Simulation summary

crystal  symmetry  system  theory  remark  result  measured
farringtonite (Mg3(PO4)2)  -  at a temperature of 600 K  r²SCAN  -  lattice thermal conductivity 3.8 W/(m K); isotopically pure lattice thermal conductivity 3.8 W/(m K); lattice thermal conductivity in 100 nm grains 3.2 W/(m K); lattice thermal diffusivity 1.3 mm²/s; isochoric heat capacity 2.93 MJ/(m³ K); heat capacity weighted anharmonic linewidth percent of frequency 3.3  -
Zr2NbIn  P4/mmm  -  r²SCAN  -  states at the Fermi level per eV per atom of its element (Zr 4d) 0.74; states at the Fermi level per eV per atom of its element (Nb 4d) 0.98; states at the Fermi level per eV per atom of its element (In 5s) 0.014; states at the Fermi level per eV per atom of its element (In 5p) 0.29  -
Ti6Nb2VZn3  Cmmm  -  PBEsol  without LO-TO splitting  top optical phonon 258 cm-1  -
YMgTl  P-62m  -  r²SCAN  -  interband ε2 (3 eV) 14; interband ε2 (5 eV) 7.2  -
EuCuGa3(100)  I4mm  thickness t = 6.3 Å  HISS  not the ground state; doubtful  density of states within about 0.2 eV of the Fermi level 0.451 states/eV per atom  -
YSc2In3S6  C2/m  -  PBEsol  -  lowest optical phonon at the zone centre (negative if imaginary) 17.54 cm⁻¹  -
L12 Ag3Au(100)  Pm-3m  -  r²SCAN  -  surface energy 1.0 J/m2  -
ZnPtSn  F-43m  -  r²SCAN  -  density 10.74 g/cm³; mean distance to the nearest neighbour 2.670 Å; lattice constant a 6.167 Å; mean distance from the Zn site to its 4 nearest neighbours 2.670 Å  -
Ca2MgO3  Immm  at a pressure of 1.5 GPa  r²SCAN+D4  -  volume 12 Å³/atom  -
KCuZrTeSe2  Cmcm  -  r²SCAN+rVV10  -  volume 26 Å³/atom  -
Ni3Pt  Cmmm  -  r²SCAN  -  states at the Fermi level 1.22 per eV per atom  -
Ga2Al3N5  Imm2  at 20 GPa  M06-SX  -  calculated band gap 4.8 eV  Ga2Al3N5 (alloy, P63mc): band gap 5.0 eV (film, 10 K, band-edge photoluminescence peak)
MgCd2Se2S  Cmc21  Pm on Cd's site  r²SCAN+rVV10 with HSE06 band edges  4f levels left out  transition level above valence band (+1/0) 2.43 eV; transition level below conduction band (+1/0) 0.04 eV  -
Mg2RhAu3  Pm  -  r²SCAN  -  resistivity times mean free path along worst axis 13.1 ×10⁻¹⁶ Ω m²  -
Fd-3m Si(110) on Cmce BaSiN2(010)  -  -  r²SCAN+rVV10 with HSE06 band edges  -  valence offset (film less substrate) -0.0628 eV; conduction offset (film less substrate) -3.08 eV  -
BaCaGaF7  P2/c  -  r²SCAN  -  gap slope with pressure 61.7 meV/GPa; calculated gap slope with log volume -4.07 eV; calculated least direct gap slope with log volume -4.07 eV; hydrostatic bulk modulus 66.0 GPa  -